Computed values

- orthorhombic Pb2In2O5 (Immm): r²SCAN volume 24.6 Å^3/atom
- cubic Ni2VGa (Fm-3m): r²SCAN volume 11.8 Å^3/atom; vs experiment: volume = 12.23 Å³/atom (diffraction)
- cubic Co3BSn (Pm-3m): MACE-MPA-0 (machine-learned potential) volume 11.5 Å^3/atom
- tetragonal LaCu2Ge2 (I4/mmm): r²SCAN volume 18.1 Å^3/atom
- triclinic Cu2PdGeO5 (P-1): r2SCAN+U volume 10.6 Å^3/atom
- monoclinic Rh2IrSn4 (C2/m): r²SCAN volume 21.1 Å^3/atom
- tetragonal Ru5Mo3 (P4/mmm): SevenNet-l3i5 (machine-learned potential) volume 14.7 Å^3/atom
- tetragonal InAl4P2As3 (I-4m2): optB86b-vdW volume 23.2 Å^3/atom
- monoclinic NiRu2Ir3 (C2/m): r²SCAN volume 13.4 Å^3/atom
- monoclinic Zn3TeO6 (P21/c): r²SCAN volume 10.5 Å^3/atom; vs experiment: Zn3TeO6 (C2/c): volume = 11.32 Å³/atom (293 K, diffraction)
- rhombohedral Ac2RhCl (R-3m): r2SCAN+rVV10 volume 31.2 Å^3/atom
- orthorhombic ScBiO4 (Cmmm): vdW-DF3-opt2 volume 13.1 Å^3/atom
- tetragonal Zr5Ru4In (P4/mmm), uniaxial [100] strain of -2.4%: HSE volume 18.1 Å^3/atom
- Ta4CN3 (P63/mmc): r²SCAN volume 10.8 Å^3/atom
- monoclinic Fr2MnVS4 (C2/c): r2SCAN+rVV10 volume 30.6 Å^3/atom
- cubic MgPtAs (F-43m): GGA-PBEsol volume 18.4 Å^3/atom
- cubic ordered CdSe0.75S0.25 (P-43m): r²SCAN volume 27.9 Å^3/atom
- Sr5Fe3F19 (Cc): r2SCAN+U volume 13.9 Å^3/atom
- orthorhombic MgCoZn (Imma): r²SCAN volume 14.4 Å^3/atom
- rhombohedral ordered Mg0.8Cd0.2Se (R3m): r2SCAN+rVV10 volume 26.5 Å^3/atom
- orthorhombic Sn3CSi2 (Imm2): GGA-PBEsol volume 23.0 Å^3/atom
- rhombohedral Rb5CuBiSb (R3m): SevenNet-l3i5 (machine-learned potential) volume 43.3 Å^3/atom
- Sr4NiPtCu2P4 (Imm2), -1% biaxial strain in the (001) plane: GGA-PBEsol volume 19.9 Å^3/atom
- hexagonal Mg4Pt2GaSi (P-6m2): r2SCAN+rVV10 volume 17.1 Å^3/atom